When Cu5RuBr12 (C2/m, No. 12) is calculated with r²SCAN+U+rVV10, the electric field gradient Vzz at Ru is 9.54 ×10²¹ V/m², the Ru-site field-gradient asymmetry parameter is 0.74, the magnitude of the Ru quadrupole coupling constant is 106 MHz and the highest Ru NQR frequency is 29.3 MHz.
We ran r²SCAN with spin–orbit coupling on Ca3VCl8 (R-3m, No. 166) and found that its orbital moment μL of V with magnetisation parallel to [110] is -0.024 μB.
When cesium zirconate (Cmcm, No. 63) (at 300 K) is calculated with r²SCAN, the lattice thermal conductivity κL is 1.7 W/mK, the monoisotopic lattice thermal conductivity is 1.7 W/mK, the κ_lat (grain size 100 nm) is 1.6 W/mK, the lattice heat diffusivity is 1.0 mm²/s, the constant-volume volumetric heat capacity ρc_v is 1.63 MJ/(m³ K) and the mode-heat-capacity-weighted average anharmonic linewidth as a percentage of frequency is 4.9.
When CuGaTeS (Cc, No. 9) is calculated with r²SCAN with spin–orbit coupling (remark: The undoped crystal's own electrons and holes change the coefficient by 10 μV/K or more up to 10¹⁸ per cm³ at 900 K, and the second set's often at heavier doping and lower temperature too. Those values hang on the gap, and on giving electrons and holes the same relaxation time. r2SCAN usually makes a gap too narrow. HSE06 gives these bands a gap of 1.55 eV), the undoped electrical conductivity over relaxation time along the best-conducting direction at 600 K is 0.00057 ×10¹⁸ per Ω m s, the undoped electrical conductivity over relaxation time along the best-conducting direction at 900 K is 0.021 ×10¹⁸ per Ω m s, the undoped σ/τ along the second-best conducting axis at 600 K is 0.00053 ×10¹⁸ per Ω m s, the undoped σ/τ along the second-best conducting axis at 900 K is 0.018 ×10¹⁸ per Ω m s, the undoped conductivity-to-relaxation-time ratio in the third most conductive principal direction at 600 K is 0.00049 ×10¹⁸ per Ω m s and the undoped conductivity-to-relaxation-time ratio in the third most conductive principal direction at 900 K is 0.018 ×10¹⁸ per Ω m s.
We ran r²SCAN on Pd3Bi2Se (C2/c, No. 15) and found that its 4d-projected local density of states at the Fermi level per eV per palladium atom is 0.24, its 6s-projected local density of states at the Fermi level per eV per bismuth atom is 0.035, its 6p-projected local density of states at the Fermi level per eV per bismuth atom is 0.36 and its 4p-projected local density of states at the Fermi level per eV per selenium atom is 0.45.
We ran r²SCAN+U on Na2InUBr8 (P2/m) and found that its mh* along b is 42 m_e.
We ran LDA (VWN) on Ga2TeSe (Pnma, No. 62) and found that its calculated minimum vertical band gap is 0.491 eV. When GaTe0.5Se0.5 (alloy, monoclinic, C2/m) is measured, the band gap is 1.8 eV (nanostructure, photoluminescence).
We ran r²SCAN shifted to the HSE06 gap with spin–orbit coupling on Bi2Se3 (C2/m) and found that its calculated energy difference ΔE (absorption onset minus band gap) is 0.15 eV, its direct-transition absorption onset at α = 10 × 10⁴ cm⁻¹ is 1.38 eV, its linear absorption coefficient (direct transitions, 589 nm) is 40 per μm and its limiting efficiency of a 0.5-micrometre-thick solar cell based on the direct absorption spectrum is 17.6 %.
When ScCrF5 (P2_1/m, No. 11) is calculated with r²SCAN+U (remark: the magnetic order is undecided), the largest local moment is 3.05 μB, the saturation magnetization is 0.45 T and the magnetic energy difference ΔE = E_other − EFM (lowest-energy other order) is 0.0 meV per magnetic atom.
When BaSrPtGe (R3m, No. 160) is calculated with r²SCAN+rVV10 (remark: metallic, and in good metals electrons carry most of the heat), the electronic thermal conductivity at 300 K from the Wiedemann–Franz law (r2SCAN) is 10 W/mK, the B/G is 2.60, the longitudinal wave speed cL is 2.47 km/s, the sound velocity vT (shear mode) is 1.24 km/s, the mean sound velocity vm is 1.39 km/s, the Debye temperature is 126 K and the theoretical minimum κL is 0.25 W/mK.
When Na2SrVCl6 (R3, No. 146) is calculated with r²SCAN+U+rVV10, the closest V–Cl contact distance is 2.52 Å, the closest Na–Cl contact distance is 2.69 Å and the closest Sr–Cl contact distance is 2.83 Å.
We ran r²SCAN+U and HSE06 on Co3Cr4(PO4)6 (P-1, No. 2) and found that its electronic dielectric constant is 3.35, its ionic contribution to the dielectric constant is 4.26, its refractive index n is 1.83, its birefringence is 0.045, its below-gap reflectance is 0.086 and its electronic polarizability is 42.0 Å³ per formula unit.
When BaSr2Y2Cu2PtO10 (Cm, No. 8) is calculated with r²SCAN, the mh* along b is 3.2 m_e, the hole mass 6° off the a-axis is 5.6 m_e and the effective hole mass along a direction tilted 6° from the normal to the a–b plane is 48 m_e.
We ran HSE06 on CaAgP (Pnma, No. 62) and found that its calculated energy gap is 0.9 eV.
When LaMnN2 (P1) is calculated with r²SCAN, the stiffness coefficient c44 is 66.3 GPa, the stiffness coefficient c55 is 63.9 GPa, the stiffness coefficient c66 is 57.4 GPa, the stiffness coefficient c14 is -3.2 GPa, the stiffness coefficient c15 is 2.4 GPa and the stiffness coefficient c16 is 1.4 GPa.
When LaTa2Ir2 (I4/mmm, No. 139) is calculated with r²SCAN, the bare intraband plasma frequency ħω_p is 4.46 eV, the smallest principal value of unscreened ħω_p is 3.47 eV, the first (lowest) plasmon energy is 14.24 eV, the fraction of incident sunlight absorbed by an opaque specimen is 48 %, the VLT (10 nm film) is 22 % and the spectral extent of optical hyperbolicity is 0.00 eV.